Calculated properties

Compound  Symmetry  System  Functional  V/N [Å3/atom]  experiment
rock-salt tin monoarsenide  -  -  WC  23.4  -
HfIrNaSn  F-43m  -  r2SCAN  17.8  -
rock-salt HfN  Fm-3m  -  r2SCAN  11.6  volume 11.53 Å³/atom (diffraction)
CsS3Ta  Cmc2_1  -  r2SCAN+rVV10  27.9  -
AsI2La2  P-3m1  -  r2SCAN+rVV10  36.4  -
LiH5TeO6  P1  -  r2SCAN+rVV10  8.8  -
LISe  Pmc2_1  nonmagnetic calculation  r2SCAN  26.3  -
rock-salt muriate of potash  Fm-3m  under 4 GPa  r2SCAN+D3(BJ)  26.3  KCl (Fm-3m) at ambient pressure: volume 31.15 Å³/atom (diffraction)
AuCs6Pb8  R-3  -  r2SCAN  48.3  -
NaSn  P4/mmm  -  rev-vdW-DF2  27.0  NaSn (I41/acd): volume 29.85 Å³/atom (295 K, diffraction)
AlIr2Ta  P4/mmm  -  AM05  14.4  -
TaW3  Cmmm  -  r2SCAN  16.3  -